When Cs2F5HgRb (Pmc21, No. 26) is calculated with r2SCAN meta-GGA, the calculated density is 5.16 g/cm^3, the energy above the lowest-energy combination of other phases is 27 meV atom⁻¹ and the cohesion energy is 3.26 eV per atom.
We ran r2SCAN meta-GGA on MnOs2V (Fm-3m, No. 225) and found that its formation energy from the elements is -0.24 eV per atom.
When a nanosheet of NbS3SeW (C2/m, No. 12) (2L) is calculated with PBE+D3(BJ), the cleavage energy is 0.61 J m-2.
When K2CuNbSe4 (Fddd) is calculated with GGA-PBE, the calculated density is 3.76 g/cm^3 and the cohesion energy is 3.80 eV per atom.
When LaNOSr (P4/mmm, No. 123) is calculated with r2SCAN meta-GGA, the electron effective mass m* is 0.40 m_e.
When the (11-20) surface of YCoO3 (R-3c) (7.9 Å film) is calculated with GGA-PBE (remark: doubtful: the gap is so narrow that the bands may be crossed or inverted), the calculated direct band gap is 0.135 eV.
We ran SevenNet-l3i5 (machine-learned potential) on zinc-blende AlAs and found that its cell volume per atom is 23.6 Å³/atom. Experiment gives AlAs (F-43m) a volume of 22.67 Å³/atom (diffraction).
We ran r2SCAN meta-GGA on Os2BeB2 (Immm) and found that its magnetic moment is 0.00 μB per atom.
When Ag2Ga3 (P-3m1, No. 164) is calculated with GGA-PBE, the density of states within about 0.2 eV of the Fermi energy is 0.376 states/eV per atom.
When BiHInMg (P4/nmm, No. 129) is calculated with r2SCAN meta-GGA, the cell volume per atom is 20.4 Å³/atom.
We ran GGA-PBE on ε1-Cu3Ge and found that its cell volume per atom is 12.9 Å³/atom.
When SSc4Se3 (R-3m, No. 166) is calculated with r2SCAN with the coupling to phonons, the linear specific heat coefficient at the r2SCAN level is 16.08 mJ/(mol K²).
We ran r2SCAN meta-GGA on CaCsGe4Rh4 (P4/mmm, No. 123) and found that its cell volume per atom is 21.5 Å³/atom.
When BiIO2Ra (I41/amd, No. 141) is calculated with r2SCAN+rVV10, the calculated density is 7.53 g/cm^3 and the cohesion energy is 4.27 eV per atom.
When Ac2CoNpO7 (Imma, No. 74) is calculated with r2SCAN meta-GGA, the calculated Eg^dir is 0.39 eV.
When Na2O6OsTa (P21/c, No. 14) is calculated with r2SCAN meta-GGA, the FM stabilisation energy against the most favourable competing order is -272.9 meV per magnetic atom.